First-principles data

Compound & Symmetry & Case & Theory & Average volume per atom [Å³ per atom] & observed \\
\hline
sodium cerium actinium selenide Na3CeAc2Se6 & C2/m, #12 & - & r²SCAN+rVV10 & 29 & - \\
RuO2 & Pa-3 & - & r2SCAN & 9 & RuO2 (P42/mnm): volume 10.46 Å³/atom (diffraction) \\
Sc5Se7 & C2/m & - & r2SCAN & 22 & - \\
Cd2SnSe3S & Cm, #8 & uniaxial [001] strain of +2.4% & PET-MAD-S 1.6 (machine-learned potential) & 29 & - \\
Nb-Mo-Cu compound Nb3Mo2Cu2 & R3m, #160 & P = 1.5 GPa & PBEsol & 15 & - \\
(Bi0.3665Sb0.6335)2Te3 & R-3m, #166 & chemically disordered alloy & r²SCAN+rVV10 & 34 & - \\
ordered Cr2Al0.5Ga0.5 & P4/nmm, #129 & - & PET-OMat-S (machine-learned potential) & 13 & - \\
Cd12Ge17B8O58 & P-4 & - & PBEsol & 11 & volume 11.02 Å³/atom (293 K, diffraction) \\